First-principles data

A neutral C vacancy in 6H-SiC (space group P63mc) (site 2b at 1/3 2/3 0.04, C-rich) was studied in r2SCAN meta-GGA, where its formation energy without structural relaxation equals 5.19 eV.
cubic Co6 Pt1 Y12 (space group Im-3) was studied in r2SCAN meta-GGA, where its Co spin moment magnitude (with SOC) equals 0.91 μ_B and its net spin magnetic moment including spin–orbit interaction equals 0.01 μB per formula unit.
trigonal Pd1 Tc2 Zr3 (space group P-3m1) was studied in r2SCAN meta-GGA, where its calculated electronic band gap equals 0.00 eV.
orthorhombic strontium hafnate (space group Pnma) was studied in HSE06 hybrid DFT, where its calculated minimum vertical gap between the valence and conduction bands equals 5.85 eV and its calculated band gap with SOC equals 5.75 eV. As measured, SrHfO3 (Pnma) has a band gap of 6.1 eV (film, spectroscopic ellipsometry).
Na3HgRu4O12 (space group R3) was studied in r2SCAN meta-GGA, where its ΔHf equals -1.24 eV atom⁻¹.
tetragonal Ag1 Cu1 Ti2 (space group P4mm) was studied in DFT (PBEsol), where its DOS within ~0.4 eV of EF equals 0.604 states/eV per atom.
Within r2SCAN+rVV10, monoclinic C15H10CsNO4 (space group P21) is found to have an abs(CQ) for N of 3.31 MHz and a highest nuclear quadrupole resonance frequency of nitrogen of 2.52 MHz.
cubic Ca1 O4 Y2 (space group Fd-3m) was studied in r2SCAN meta-GGA, where its G-modulus equals 50 GPa and its elastic modulus equals 131 GPa.
Within HSE06 hybrid DFT, orthorhombic Ca2 Hf1 S4 (010) (space group Cmmm) (outermost layer half a plane of HfS2, subsurface S, from the bulk band edges) is found to have a surface EA of 4.03 eV.
cubic Cu1 Ga1 Mg1 Pt1 (space group F-43m) was studied in r2SCAN meta-GGA, where its volume-normalised absorption cross-section of a small spherical particle in water over 400–700 nm equals 26 μm²/μm³ and its volume-normalised absorption cross-section of a small spherical particle in water over 700–1350 nm equals 1.6 μm²/μm³.
Within DFT (PBEsol), tetragonal B2 Ni1 Ti2 (space group P4/mbm) is found to have a lowest optical phonon frequency at Γ (imaginary shown as negative) of 189.3 cm^-1, a phonon-limited in-plane resistivity ρab at room temperature of 56.34 μΩ·cm, a phonon-limited resistivity along the c axis at room temperature of 32.55 μΩ·cm, an electron-phonon interaction constant lambda of 0.342 and an electron mean free path (EMFP) at room temperature of 3.850 nm.
Within r2SCAN+U, orthorhombic Ba1 Co1 Dy2 O5 (space group Immm) (remark: has imaginary modes; without LO-TO splitting) is found to have an ω_max(Γ) of 790 cm^-1.
Within r2SCAN with HSE06 band edges, H_{i} in arsenopyrite-type FeSbS is found to have a transition level ε(+/0) measured from the VBM of 1.27 eV and a transition level ε(+/0) measured down from the CBM of 0.04 eV.
orthorhombic Cu1 Gd1 S1 Se2 Sn1 (space group Cmcm) was studied in r2SCAN meta-GGA, where its Cu–S nearest-neighbor distance equals 2.38 angstrom, its Cu–Se nearest-neighbor distance equals 2.46 angstrom, its Gd–S nearest-neighbor distance equals 2.77 angstrom and its Sn–Se nearest-neighbor distance equals 3.06 angstrom.
A neutral V vacancy (next to 1 Ti and 13 V) in TiV7 (space group R-3m) (32-atom cell) was studied in SOGGA, where its DOS within ~0.4 eV of EF equals 1.551 states/eV per atom.
cubic Er4 Ge6 Ir7 (space group Im-3m) was studied in r2SCAN meta-GGA, where its Bader partial charge averaged over Er sites equals 1.73 e, its Bader partial charge averaged over Ir sites equals -0.98 e and its Bader partial charge averaged over Ge sites equals -0.01 e.